First-principles data

Mn3Sn(PO4)6 (P1) by r²SCAN+U => bulk modulus 66 GPa
Ga2 La1 Sc1 (P4/mmm) by DFT (r2SCAN) => bulk modulus 69 GPa
half-Heusler TiPtSn by DFT (PBEsol) => bulk modulus 152 GPa
Al1 Cu4 Pt2 (C2/m) by EAM (force field) (remark: doubtful: it relaxed to a cell whose proportions differ from the given one's by over 8%) => bulk modulus 130 GPa
Ac1 Fe3 O7 Sr1 (P21) by r²SCAN+U => bulk modulus 95 GPa
Ga3BP4 (Cm) by DFT (LDA) => bulk modulus 103 GPa
B1 Fe1 Y2 (R3m) by r²SCAN+rVV10 => bulk modulus 60 GPa
HfZr3C2Se2 (P3m1) by DFT (r2SCAN) => bulk modulus 161 GPa
Al1 Ir4 Si2 Sn1 Sr4 (I4mm) by DFT (PBEsol) => bulk modulus 53 GPa
ordered Mg0.75Zn0.25O (Pmmm) by DFT (r2SCAN) => bulk modulus 173 GPa
rhodochrosite (MnCO3) (R-3c) by revTPSS => bulk modulus 101 GPa; vs experimental value: bulk modulus 108 GPa (compression equation of state)
Au1 N1 Sr3 (Pm-3m) by r²SCAN+rVV10 => bulk modulus 47 GPa
Al4 Au1 La1 (Cmcm) by DFT (r2SCAN) => bulk modulus 86 GPa
Ca3 Ga1 Pt2 (Fd-3m) by DFT (PBEsol) => bulk modulus 68 GPa
Rh1 Ti1 Zn6 (P-6m2) by DFT (r2SCAN) => bulk modulus 129 GPa
Ca1 S1 Se1 Sn1 (Pmm2) by DFT (PBEsol) => bulk modulus 50 GPa
NaMnF4 (P21/c) by r²SCAN+U => bulk modulus 55 GPa
Ge1 Sn2 Te3 (P-3m1) by r²SCAN+rVV10 => bulk modulus 50 GPa
rock salt europium monoxide by optB88-vdW => bulk modulus 105 GPa; vs experimental value: bulk modulus 97 GPa (halite, isothermal)
Ga2AlSbSe3 (Cm) by PET-MAD-S 1.6 (machine-learned potential) => bulk modulus 32 GPa
MnCr2Co5 (Cmmm) by SevenNet-0 (machine-learned potential) => bulk modulus 173 GPa
TiZnAl2 (P4/mmm) by DFT (r2SCAN) => bulk modulus 117 GPa
ordered Ba0.8Ca0.2S (I4/mmm) by DFT (PBEsol) => bulk modulus 48 GPa
Hf10C6As5 (P63/mmc) by DFT (r2SCAN) => bulk modulus 178 GPa